{"formula": "chalcopyrite copper aluminum ditelluride", "xc": "GGA-PBEsol", "G_VRH [GPa]": 25.33, "polycrystalline Young's modulus (Hill) [GPa]": 66.30, "elastic stiffness constant C11 [GPa]": 79.61, "elastic stiffness constant C12 [GPa]": 46.33, "elastic stiffness constant C13 [GPa]": 46.98}
{"formula": "Li2CuSn", "sg": "F-43m", "xc": "PET-OMAD-S (machine-learned potential)", "G_VRH [GPa]": 29.96, "polycrystalline Young's modulus (Hill) [GPa]": 76.22, "elastic stiffness constant C11 [GPa]": 72.89, "elastic stiffness constant C12 [GPa]": 47.12, "elastic stiffness constant C44 [GPa]": 52.11, "νH": 0.272}
{"formula": "Co2Pd2Ag5Sn3 intermetallic", "sg": "P3m1", "xc": "MACE-MPA-0 (machine-learned potential)", "G_VRH [GPa]": 14.60, "polycrystalline Young's modulus (Hill) [GPa]": 41.57, "elastic stiffness constant C11 [GPa]": 151.3, "elastic stiffness constant C12 [GPa]": 83.60, "elastic stiffness constant C13 [GPa]": 59.99, "elastic stiffness constant C33 [GPa]": 123.8}
{"formula": "cadmium zinc telluride CdZnTe2", "sg": "P-4m2", "xc": "PET-OMAD-S (machine-learned potential)", "G_VRH [GPa]": 17.27, "polycrystalline Young's modulus (Hill) [GPa]": 45.71, "elastic stiffness constant C11 [GPa]": 69.50, "elastic stiffness constant C12 [GPa]": 22.46, "elastic stiffness constant C13 [GPa]": 36.59, "elastic stiffness constant C33 [GPa]": 58.53}
{"formula": "RuRh intermetallic", "sg": "P-3m1", "xc": "PET-OMAD-S (machine-learned potential)", "G_VRH [GPa]": 160.7, "polycrystalline Young's modulus (Hill) [GPa]": 410.9, "elastic stiffness constant C11 [GPa]": 545.8, "elastic stiffness constant C12 [GPa]": 173.2, "elastic stiffness constant C13 [GPa]": 198.0, "elastic stiffness constant C33 [GPa]": 549.9}
{"formula": "tantalum tungsten nitride Ta2WN3", "sg": "P-6m2", "xc": "PET-MAD-S 1.6 (machine-learned potential)", "G_VRH [GPa]": 175.6, "polycrystalline Young's modulus (Hill) [GPa]": 435.8, "elastic stiffness constant C11 [GPa]": 513.3, "elastic stiffness constant C12 [GPa]": 178.9, "elastic stiffness constant C13 [GPa]": 129.5, "elastic stiffness constant C33 [GPa]": 622.2}
{"formula": "rock-salt NaF", "sg": "Fm-3m", "xc": "GGA-PBEsol", "G_VRH [GPa]": 32.22, "polycrystalline Young's modulus (Hill) [GPa]": 79.57, "elastic stiffness constant C11 [GPa]": 105.8, "elastic stiffness constant C12 [GPa]": 22.15, "elastic stiffness constant C44 [GPa]": 27.03, "maximum zone-centre vibrational frequency of the computational cell [cm⁻¹]": 285.1, "experiment": "shear modulus 31.4 GPa (298 K, ultrasonic pulse superposition), Young's modulus 76 GPa, C11 96 GPa (single crystal, 298 K, adiabatic), C12 22.9 GPa (4.2 K), C44 28.1 GPa (cubic, single crystal, 298 K)"}
{"formula": "HfScCo4Si4", "sg": "Cmmm", "xc": "PET-OMAD-S (machine-learned potential)", "G_VRH [GPa]": 99.01, "polycrystalline Young's modulus (Hill) [GPa]": 250.2, "maximum zone-centre vibrational frequency of the computational cell [cm⁻¹]": 513.5, "mixing energy relative to ScCo2Si2 and HfCo2Si2 in the I4/mmm structure [meV/atom]": -1.684, "νH": 0.263, "longitudinal sound velocity vl (polycrystalline) [km/s]": 6.521}
{"formula": "fergusonite yttrium niobate", "sg": "C2/c", "xc": "PET-OMAD-S (machine-learned potential)", "G_VRH [GPa]": 64.59, "polycrystalline Young's modulus (Hill) [GPa]": 169.4, "maximum zone-centre vibrational frequency of the computational cell [cm⁻¹]": 787.1, "νH": 0.312, "longitudinal sound velocity vl (polycrystalline) [km/s]": 6.476, "isotropic aggregate VS [km/s]": 3.388}
{"formula": "calcium nickel phosphide CaNi2P2", "sg": "I4/mmm", "xc": "PET-OMAD-S (machine-learned potential)", "G_VRH [GPa]": 74.95, "polycrystalline Young's modulus (Hill) [GPa]": 187.1, "elastic stiffness constant C11 [GPa]": 237.0, "elastic stiffness constant C12 [GPa]": 57.54, "elastic stiffness constant C13 [GPa]": 76.72, "elastic stiffness constant C33 [GPa]": 217.5}
{"formula": "wurtzite ZnTe", "sg": "P63mc", "xc": "GGA-PBEsol", "G_VRH [GPa]": 23.71, "polycrystalline Young's modulus (Hill) [GPa]": 61.49, "elastic stiffness constant C11 [GPa]": 84.64, "elastic stiffness constant C12 [GPa]": 37.68, "elastic stiffness constant C13 [GPa]": 27.36, "experiment": "ZnTe (F-43m): shear modulus 23 GPa (polycrystal, 298 K); ZnTe (zincblende, F-43m): Young's modulus 64 GPa (isotropic polycrystal average)"}
{"formula": "TaMo intermetallic", "sg": "P4/nmm", "xc": "PET-OMAD-S (machine-learned potential)", "G_VRH [GPa]": 69.00, "polycrystalline Young's modulus (Hill) [GPa]": 187.1, "elastic stiffness constant C11 [GPa]": 345.1, "elastic stiffness constant C12 [GPa]": 157.3, "elastic stiffness constant C13 [GPa]": 155.7, "elastic stiffness constant C33 [GPa]": 319.6}
{"formula": "tantalum tungsten nitride TaW2N3", "sg": "P-6m2", "xc": "PET-MAD-S 1.6 (machine-learned potential)", "G_VRH [GPa]": 123.5, "polycrystalline Young's modulus (Hill) [GPa]": 326.3, "elastic stiffness constant C11 [GPa]": 496.6, "elastic stiffness constant C12 [GPa]": 184.1, "elastic stiffness constant C13 [GPa]": 201.7, "elastic stiffness constant C33 [GPa]": 583.5}
{"formula": "lead sulfide (PbS)", "sg": "P6_3/mmc", "xc": "GGA-PBEsol", "G_VRH [GPa]": 26.50, "polycrystalline Young's modulus (Hill) [GPa]": 68.93, "E − E_rocksalt [meV/atom]": 64.46, "νH": 0.300, "longitudinal sound velocity vl (polycrystalline) [km/s]": 3.485, "isotropic aggregate VS [km/s]": 1.861, "experiment": "PbS (Fm-3m): Poisson's ratio 0.276 (isotropic average of measured elastic constants), transverse speed of sound 2.049 km/s (295 K, Voigt-Reuss-Hill average of measured elastic constants); PbS (NaCl type, Fm-3m): longitudinal speed of sound 3460 m/s; PbS (galena, Fm-3m): shear modulus 31.9 GPa (single crystal, 298 K), Young's modulus 71.5 GPa"}
{"formula": "cubic double perovskite cesium silver indium bromide", "xc": "PET-OMAD-S (machine-learned potential)", "G_VRH [GPa]": 10.21, "polycrystalline Young's modulus (Hill) [GPa]": 27.17, "elastic stiffness constant C11 [GPa]": 44.51, "elastic stiffness constant C12 [GPa]": 17.96, "elastic stiffness constant C44 [GPa]": 8.55, "νH": 0.331}
{"formula": "Re1 S1 Te1", "sg": "F-43m", "xc": "PET-OMAD-S (machine-learned potential)", "G_VRH [GPa]": 39.17, "polycrystalline Young's modulus (Hill) [GPa]": 102.1, "elastic stiffness constant C11 [GPa]": 126.1, "elastic stiffness constant C12 [GPa]": 66.67, "elastic stiffness constant C44 [GPa]": 47.11, "νH": 0.303}
{"formula": "simple cubic Bi", "sg": "Pm-3m", "xc": "PET-MAD-S 1.6 (machine-learned potential)", "G_VRH [GPa]": 23.25, "polycrystalline Young's modulus (Hill) [GPa]": 59.81, "elastic stiffness constant C11 [GPa]": 119.5, "elastic stiffness constant C12 [GPa]": 10.27, "elastic stiffness constant C44 [GPa]": 12.00, "νH": 0.286, "experiment": "Bi (R-3m): shear modulus 12 GPa (static), Poisson's ratio 0.33 (polycrystal, 295 K); Bi (rhombohedral, R-3m): Young's modulus 32 GPa"}
{"formula": "Ti2PtAl", "sg": "I4/mmm", "xc": "EAM (force field)", "remark": "doubtful: it relaxed to a cell whose proportions differ from the given one's by over 8%", "G_VRH [GPa]": 30.63, "polycrystalline Young's modulus (Hill) [GPa]": 84.84, "elastic stiffness constant C11 [GPa]": 139.6, "elastic stiffness constant C12 [GPa]": 105.1, "elastic stiffness constant C13 [GPa]": 116.1, "elastic stiffness constant C33 [GPa]": 159.6}
{"formula": "TiAgPt2 intermetallic", "sg": "P-6m2", "xc": "PET-OMat-S (machine-learned potential)", "G_VRH [GPa]": 40.83, "polycrystalline Young's modulus (Hill) [GPa]": 111.5, "elastic stiffness constant C11 [GPa]": 189.2, "elastic stiffness constant C12 [GPa]": 107.3, "elastic stiffness constant C13 [GPa]": 110.6, "elastic stiffness constant C33 [GPa]": 217.2}
{"formula": "rock-salt indium nitride", "xc": "CHGNet 0.3.0 (machine-learned potential)", "G_VRH [GPa]": 34.47, "polycrystalline Young's modulus (Hill) [GPa]": 92.67, "νH": 0.344, "longitudinal sound velocity vl (polycrystalline) [km/s]": 4.231, "isotropic aggregate VS [km/s]": 2.062, "elastic Debye temperature θD [K]": 291.9, "experiment": "InN (P63mc): Debye temperature 660 K (calorimetric, fit over narrow temperature range, heat capacity Debye fit)"}
{"formula": "Al4 As3 P1", "sg": "P-43m", "xc": "PET-OMat-S+D3(BJ) (machine-learned potential)", "G_VRH [GPa]": 41.00, "polycrystalline Young's modulus (Hill) [GPa]": 104.3, "maximum zone-centre vibrational frequency of the computational cell [cm⁻¹]": 403.6, "mixing energy relative to AlP and AlAs in the F-43m structure [meV/atom]": 4.307, "νH": 0.272, "Vickers hardness HV from an empirical formula [GPa]": 6.191}
{"formula": "beryllium telluride (BeTe)", "sg": "F-43m", "xc": "GGA-PBEsol", "G_VRH [GPa]": 41.33, "polycrystalline Young's modulus (Hill) [GPa]": 101.2, "elastic stiffness constant C11 [GPa]": 101.6, "elastic stiffness constant C12 [GPa]": 40.83, "elastic stiffness constant C44 [GPa]": 50.80, "experiment": "BeTe (F-43m): C11 89 GPa (film, Raman frequencies of folded acoustic phonons)"}
{"formula": "zinc-blende cadmium selenide", "sg": "F-43m", "xc": "GGA-PBEsol", "G_VRH [GPa]": 15.35, "polycrystalline Young's modulus (Hill) [GPa]": 41.93, "elastic stiffness constant C11 [GPa]": 63.76, "elastic stiffness constant C12 [GPa]": 46.33, "elastic stiffness constant C44 [GPa]": 22.42, "experiment": "CdSe (F-43m): Young's modulus 53 GPa (film, on GaSb (211)B substrate, nanoindentation); CdSe (P63mc): shear modulus 15.3 GPa"}
{"formula": "cesium potassium bromide CsK3Br4", "sg": "Pm-3m", "xc": "PET-OMAD-S (machine-learned potential)", "G_VRH [GPa]": 6.92, "polycrystalline Young's modulus (Hill) [GPa]": 17.70, "maximum zone-centre vibrational frequency of the computational cell [cm⁻¹]": 118.6, "mixing energy relative to KBr and CsBr in the Fm-3m structure [meV/atom]": 27.63, "νH": 0.278, "longitudinal sound velocity vl (polycrystalline) [km/s]": 2.720}